DFT results

formula, space group, method, remark, B/G, longitudinal elastic wave velocity (vl) [km/s], transverse acoustic velocity [km/s], mean sound speed [km/s], Debye temperature [K], minimum lattice thermal conductivity [W m-1 K-1], measured
cubic Sr4AgTi3O12, #229, r2SCAN, "metallic, and in good metals electrons carry most of the heat", 1.90, 7.35, 4.09, 4.55, 589, 1.6, -
Ti3NbMn, C2/m, r2SCAN, "metallic, and in good metals electrons carry most of the heat", 2.91, 5.86, 2.85, 3.20, 380, 1.0, -
rhombohedral Mg4PdAg2Au, #166, r2SCAN, "metallic, and in good metals electrons carry most of the heat", 2.38, 4.20, 2.18, 2.44, 281, 0.71, -
tetragonal Cs2CuAuI6, #139, r2SCAN+rVV10, -, 1.96, 2.18, 1.20, 1.34, 118, 0.22, -
C16H36Ag2N8O8, P-1, r2SCAN+rVV10, -, 2.50, 3.72, 1.90, 2.13, 317, 1.0, -
triclinic Ca4Zn3FeSi8O24, #1, r2SCAN+U, -, 2.10, 7.11, 3.84, 4.28, 571, 1.6, -
cubic NbCoRuAl, #216, r2SCAN, "metallic, and in good metals electrons carry most of the heat", 2.19, 6.45, 3.44, 3.84, 475, 1.3, -
cubic ScMgRh4, #216, r2SCAN, "metallic, and in good metals electrons carry most of the heat", 2.29, 5.83, 3.06, 3.43, 405, 1.0, -
cubic CeV2Al20, #227, r2SCAN, "metallic, and in good metals electrons carry most of the heat", 1.41, 7.57, 4.57, 5.06, 594, 1.4, -
MgRh3In3, R-3m, r2SCAN, "metallic, and in good metals electrons carry most of the heat", 2.35, 4.82, 2.51, 2.81, 319, 0.80, -
tetragonal BaSr3Bi2O, #107, r2SCAN+rVV10, -, 1.51, 3.45, 2.05, 2.27, 211, 0.41, -
monoclinic NiFeSe4, #14, r2SCAN, -, 1.19, 5.26, 3.31, 3.64, 420, 0.99, -
orthorhombic AgCrSnSe4, #74, r2SCAN, -, 2.68, 4.06, 2.03, 2.28, 235, 0.55, -
orthorhombic Ni3VSe2S2, #35, r2SCAN, -, 2.00, 4.05, 2.22, 2.47, 276, 0.66, -
La3Pd5Si, Imma, r2SCAN, "metallic, and in good metals electrons carry most of the heat", 3.51, 3.84, 1.74, 1.97, 212, 0.53, -
hexagonal TiIrGe, #187, r2SCAN, "metallic, and in good metals electrons carry most of the heat", 2.51, 5.24, 2.67, 2.99, 361, 0.97, "TiIrGe (Pnma): Debye temperature = 399 K (polycrystal, calorimetric, T^3 term of low-temperature specific heat)"